Computed values

Q: What does r²SCAN give for PdAs3 (space group Im-3)?
A: The ε2^inter(0.5 eV) is 49, the ε2^inter(0.75 eV) is 30, the ε2^inter(1 eV) is 21, the ε2^inter(1.25 eV) is 20, the ε2^inter(1.5 eV) is 23 and the ε2^inter(2 eV) is 23.

Q: What does HSE give for HoCl2F (space group Immm) (remark: 4f levels left out)?
A: The theoretical energy band gap is 5.74 eV.

Task: estimate the GGA-PBEsol result for Hf3IrPdIn3 (space group P-6) (+1% biaxial strain in the (11-20) plane) (remark: doubtful).
Answer: elastic strain energy 2.429 meV/atom

Q: What does r²SCAN give for ZnRu2Ti3 (space group P4/mmm)?
A: The stiffness matrix element C11 is 355 GPa, the stiffness matrix element C12 is 105 GPa, the stiffness matrix element C13 is 127 GPa, the stiffness matrix element C33 is 255 GPa, the stiffness matrix element C44 is 94.6 GPa and the stiffness matrix element C66 is 98.0 GPa.

Task: estimate the r2SCAN+rVV10 result for C4H6BF4LiO2 (space group P212121).
Answer: bandgap pressure coefficient αP 31.4 meV/GPa, theoretical dE_g/d ln V -0.35 eV, theoretical rate of change of the minimum vertical gap with the natural logarithm of volume -0.39 eV and inverse volume compressibility 11.0 GPa

Task: estimate the GGA-PBEsol result for silicon(IV) oxide (space group P21/c).
Answer: min. optical phonon freq. at Γ (imag. as negative) 10.32 cm-1, orientationally averaged electronic relative permittivity εr,∞ 2.126 and directionally averaged long-wavelength refractive index 1.458
In experiments on SiO2 (amorphous), the refractive index is 1.46 (infrared). In experiments on SiO2 (phase not stated), the electronic permittivity is 2.37.

Task: estimate the HSE result for the (110) CrVO4-type titanium(III) orthophosphate surface (space group Cmcm) (top layer P, then O, from the bulk band edges).
Answer: surface ionization potential 6.75 eV

Task: estimate the r2SCAN with HSE06 band edges result for a Te-site vacancy in CoGeTe (space group Pbca) (in the growth limit that most favours this defect).
Answer: formation energy in the +2 charge state with the Fermi level at the valence band maximum 2.71 eV, formation energy in the +1 charge state with the Fermi level at the valence band maximum 2.27 eV, formation energy in the 0 charge state with the Fermi level at the valence band maximum 2.56 eV, formation energy in the -1 charge state with the Fermi level at the valence band maximum 3.85 eV and formation energy in the -2 charge state with the Fermi level at the valence band maximum 4.69 eV

Q: What does r²SCAN give for SnTaRu2 (space group I4/mmm)?
A: The reflectance (λ = 450 nm) is 57 %, the reflectance (λ = 550 nm) is 52 %, the reflectance (λ = 633 nm) is 50 % and the reflectance (λ = 650 nm) is 50 %.

Task: estimate the r²SCAN result for La5As2O10Cl (space group C2/m).
Answer: electron mass 11° off the ab-plane normal 0.93 m₀, electron effective mass along [010] 1.2 m₀ and electron effective mass along a direction 11° from [100] 1.3 m₀

Q: What does r2SCAN with HSE06 band edges give for K on Ba's site in BaGa2Si2O8 (space group C2/c) (remark: further charges may be stable)?
A: The E(0/1-) - E_VBM is 1.59 eV and the E_CBM - E(0/1-) is 4.41 eV.

Task: estimate the r²SCAN result for a VPt contact on Ge(100).
Answer: interface energy 0.75 J/m2

Task: estimate the r²SCAN result for VAg5O4F2 (space group Amm2).
Answer: volume 14.3 Å3/atom

Task: estimate the HSE06 with spin–orbit coupling result for holes in MgTi2O2(PO4)2 (space group P21/c).
Answer: maximum PF/τ at 300 K 17 ×10¹⁰ W/(m K² s), maximum PF/τ at 600 K 25 ×10¹⁰ W/(m K² s) and maximum PF/τ at 900 K 26 ×10¹⁰ W/(m K² s)

Q: What does r²SCAN give for elemental gallium (space group P42/mnm)?
A: The formation energy is 0.29 eV atom⁻¹.

Task: estimate the GGA-PBE result for cubic Hf3N4 (space group I-43d).
Answer: compression modulus 206 GPa
As measured, it has a bulk modulus of 227 GPa (powder, compression measurements).